compound, experiment, theory, Fe spin moment [μB], Cr spin moment [μB]
thiospinel iron chromium sulfide, "ordered moment 4.2 μB (powder, for Fe, neutron diffraction), ordered moment 2.9 μB (for Cr, at 4.2 K, by neutron diffraction, on a powder)", r2SCANh, 3.39, 2.77